{"compound": "CuGe2P3", "space_group": "Imm2", "method": "hybrid DFT (HSE06)", "remark": "doubtful", "calculated lowest direct bandgap [eV]": 0.612, "experimental value": "CuGe2P3 (E1, F-43m): optical gap 0.9 eV (powder, 300 K, diffuse reflection)"}
{"compound": "NaGaTe2", "space_group": "P-4m2", "method": "hybrid DFT (HSE06)", "calculated lowest direct bandgap [eV]": 1.201}
{"compound": "BSe", "space_group": "P-3m1", "method": "HSE06+D3", "calculated lowest direct bandgap [eV]": 4.146}
{"compound": "CuCNO", "space_group": "P63mc", "method": "hybrid DFT (HSE06)", "calculated lowest direct bandgap [eV]": 3.311, "median optical transition energy [eV]": 9.155}
{"compound": "zirconium tungsten oxide (ZrW2O8)", "space_group": "P-3m1", "method": "HSE06+D3(BJ)", "calculated lowest direct bandgap [eV]": 4.931, "direction-averaged hole mass m_h (harmonic mean) [m0]": 2.822, "experimental value": "ZrW2O8 (P213): band gap 4.0 eV (powder)"}
{"compound": "cadmium oxide (CdO)", "space_group": "P63/m", "system": "(10-10) facet, thickness t = 19.7 Å", "method": "hybrid DFT (HSE06)", "calculated lowest direct bandgap [eV]": 1.341, "experimental value": "CdO (Fm-3m): smallest direct gap 2.26 eV (polycrystal, optical, degenerate n-type, annealed at 900 C, Burstein shifted, photocurrent spectroscopy)"}
{"compound": "BaMgBiF", "space_group": "P4/nmm", "method": "DD-r2SCANH", "calculated lowest direct bandgap [eV]": 1.861, "experimental value": "band gap 0.9 eV (LaOAgS-type (1111) tetragonal, powder, diffuse reflectance)"}
{"compound": "MgMoO4", "space_group": "Cmcm", "method": "hybrid DFT (HSE06)", "calculated lowest direct bandgap [eV]": 5.468, "direction-averaged hole mass m_h (harmonic mean) [m0]": 1.281, "experimental value": "MgMoO4 (C2/m): optical gap 4.97 eV (the energy at which the edge's Urbach tails converge, from 100 to 500 K, by optical absorption, on a single crystal)"}
{"compound": "GeI2", "space_group": "P63mc", "system": "sheet, 1 layer", "method": "HSEsol", "calculated lowest direct bandgap [eV]": 3.172, "direction-averaged hole mass m_h (harmonic mean) [m0]": 0.750, "experimental value": "bulk GeI2 (P-3m1): band gap 2.59 eV (optical measurement)"}
{"compound": "Cs3TaS2Po2", "space_group": "Fmm2", "method": "revM06", "calculated lowest direct bandgap [eV]": 3.856}
{"compound": "ZrTi2O6", "space_group": "Cm", "system": "at 2.5 GPa", "method": "DD-RSH-CAM", "calculated lowest direct bandgap [eV]": 5.949}
{"compound": "ordered Ga1.5Al0.5NP", "space_group": "Cm", "method": "hybrid DFT (HSE06)", "calculated lowest direct bandgap [eV]": 0.954}
{"compound": "PbHg3SSe3", "space_group": "P3m1", "system": "-4.5% (0001) biaxial strain, out-of-plane dimension fixed", "method": "hybrid DFT (HSE06)", "calculated lowest direct bandgap [eV]": 0.800, "strain energy per atom [meV/atom]": 43.01, "half-trace of the in-plane stress tensor (compression negative) [GPa]": -5.357}
{"compound": "CuCd2AlTe4", "space_group": "I-42m", "method": "hybrid DFT (HSE06)", "calculated lowest direct bandgap [eV]": 1.827, "G_H [GPa]": 18.83, "aggregate Young's modulus Y (VRH) [GPa]": 49.46, "elastic stiffness coefficient c11 [GPa]": 60.33, "elastic stiffness coefficient c12 [GPa]": 35.84, "elastic stiffness coefficient c13 [GPa]": 36.33}
{"compound": "Cu4P3S4", "space_group": "P-1", "system": "-1.6% biaxial strain in the (001) plane", "method": "B1WC", "calculated lowest direct bandgap [eV]": 2.274}
{"compound": "rutile SnO2", "system": "uniaxial ε_[110] = -4.5%, ε_⊥ = 0", "method": "DFT (r2SCAN)", "calculated lowest direct bandgap [eV]": 2.224, "experimental value": "unstrained SnO2 (rutile, P42/mnm): band gap 3.59 eV"}